Calculated properties

HSE06 run on AlGa2PAs2 (I-4m2), +2% uniaxial strain along [100] finished: theoretical E_g (direct) = 2.038 eV
r2SCAN run on NbPdGa (P63/mmc) finished: Nb 4d PDOS at E_F (states/eV/Nb atom) = 0.96, Pd 4d PDOS at E_F (states/eV/Pd atom) = 0.26, Ga 4s PDOS at E_F (states/eV/Ga atom) = 0.054, Ga 4p PDOS at E_F (states/eV/Ga atom) = 0.38
HSE06 run on SrBiSe2F (P4/nmm) finished: theoretical energy band gap = 1.00 eV
r2SCAN+rVV10 with HSE06 band edges run on ordered Hg0.5Cd0.5Te0.5Se0.5 (R3m), Li at the Hg position, in the growth regime where the defect forms most readily finished: defect formation energy ΔH_D,q (q = 0, E_F = E_V) = 0.48 eV, defect formation energy ΔH_D,q (q = -1, E_F = E_V) = 0.51 eV
r2SCAN run on LiLaEuS3 (C2/m) finished: electron occupation of the 3p subshell per sulfur atom = 4.8, E_F-referenced center of mass of the occupied S 3p partial DOS = -3.61 eV
HSE06+D3(BJ) run on H2MgF4 (C2/m) finished: theoretical E_g (direct) = 8.869 eV
r2SCAN run on CuTaO3 (Pnma) finished: bulk modulus B_0 = 197 GPa
HSE06 run on Ag4Te2S (C2/m) finished: theoretical band gap in the presence of spin-orbit coupling = 0.00 eV
r2SCAN run on Ca6Ag5Bi (Immm) finished: E_f = -0.41 eV atom⁻¹
r2SCAN+U and HSE06 run on BaFe2(P2O7)F2 (Pmmn) finished: static ε_r = 8.5
r2SCAN shifted to the HSE06 gap run on Rb2CaP2O6 (R-3m) finished: refractive index at 589 nm (E ⊥ c) = 1.67, refractive index for 589 nm light polarised parallel to the c-axis = 1.66
HSE06 on a learned potential's paths run on CsErS2 (P63/mmc), S diffusion via vacancies, ion charge: -2, path: the easiest finished: E_m = 1.30 eV
r2SCAN+U+rVV10 shifted to the HSE06 gap run on MnH2I2 (C2/m) finished: direct-transition absorption onset at α = 1 × 10⁴ cm⁻¹ = 4.44 eV, theoretical energy difference ΔE (absorption onset minus band gap) = 1.17 eV, direct-transition absorption onset at α = 10 × 10⁴ cm⁻¹ = 4.55 eV, optical absorption coefficient for vertical transitions at a wavelength of 589 nm = 0.00 per μm, photovoltaic efficiency limit of a 0.5 μm film from direct optical transitions = 0.0 %
r2SCAN+U run on Ca2CoIrO6 (P21/c) finished: largest magnetic moment from the spin density integrated over an atomic sphere = 2.60 μ_B, relative energy of the lowest-lying non-altermagnetic spin structure (lowest altermagnet taken as zero) = -21 meV per magnetic atom
r2SCAN+rVV10 run on NbSe2S (P21/m) finished: d_interlayer (bulk) = 9.19 Å, shortest interlayer contact = 3.83 Å
r2SCAN run on LaScCu2Si2(10-10) slab (P-3m1), outermost layer half a layer of LaSc, subsurface CuSi finished: surface energy γ = 1.88 J/m^2
HSE06 run on amorphous SiO2, Re on Si's site (remark: this method missed its lab check; a learned potential made the glass; HSE06 spreads holes too much in silica; often inside a band) finished: σ[ε_vert(+1→+2) − E_VBM] over sites = 0.15 eV
r2SCAN run on MgCu3Al2 (P4/mmm) finished: imaginary part of the interband dielectric function at 0.5 eV = 46, imaginary part of the interband dielectric function at 0.75 eV = 20, imaginary part of the interband dielectric function at 1 eV = 26, imaginary part of the interband dielectric function at 1.25 eV = 37, imaginary part of the interband dielectric function at 1.5 eV = 38, imaginary part of the interband dielectric function at 2 eV = 32
r2SCAN run on Cu2Ag5 (C2/m) finished: E_f = 0.09 eV atom⁻¹
PBEsol run on RhPd5(100) slab (Cmmm), 7.7 Å thick layer (remark: doubtful) finished: average DOS within approximately ±0.2 eV of the Fermi level = 2.072 states/eV per atom
r2SCAN+rVV10 run on 2H-molybdenum ditelluride (P63/mmc), -1% strain applied along the [0001] axis finished: lowest Γ-point phonon frequency excluding acoustic modes (imaginary reported as negative) = 25.55 cm^-1, lattice thermal conductivity at room temperature, averaged over x, y and z = 18.96 W/m·K, in-plane (⊥ c) lattice thermal conductivity at room temperature = 26.89 W/m·K, lattice thermal conductivity in the c direction at room temperature = 3.112 W/m·K, mean phonon thermal conductivity κ_ph at room temperature, excluding phonon-isotope scattering = 20.36 W/m·K [measured: unstrained MoTe2 (P63/mmc): thermal conductivity = 19 W/(m K) (single crystal, in the basal plane, 300 K, beam-offset TDTR), thermal conductivity = 2.5 W/(m K) (single crystal, along c, 300 K, TDTR)]
r2SCANh run on Mg7Si4O14(OH)2 (C2) (remark: in the model cell's axes, which needn't be the real crystal's) finished: c11 = 273 GPa, c12 = 68.9 GPa, c13 = 91.3 GPa, c33 = 298 GPa, c44 = 95.2 GPa, c66 = 90.1 GPa
PBEsol+DMFT run on Y4CoCuS2 (Amm2), biaxially strained by +1.5% in the (001) plane finished: largest screened d-shell local moment in the paramagnetic phase = 0.298 μ_B, largest instantaneous d-shell magnetic moment = 1.472 μ_B, mass enhancement m*/m = 1.159
r2SCAN run on Nb4As3 (Cmcm) finished: bare intraband plasma frequency ħω_p = 2.44 eV, lowest of the three principal unscreened plasma energies = 2.33 eV, lowest-energy plasmon = 21.35 eV, total solar absorptance of an opaque surface = 43 %, visible light transmission (VLT) through a 10 nm film = 23 %, hyperbolic window width = 0.00 eV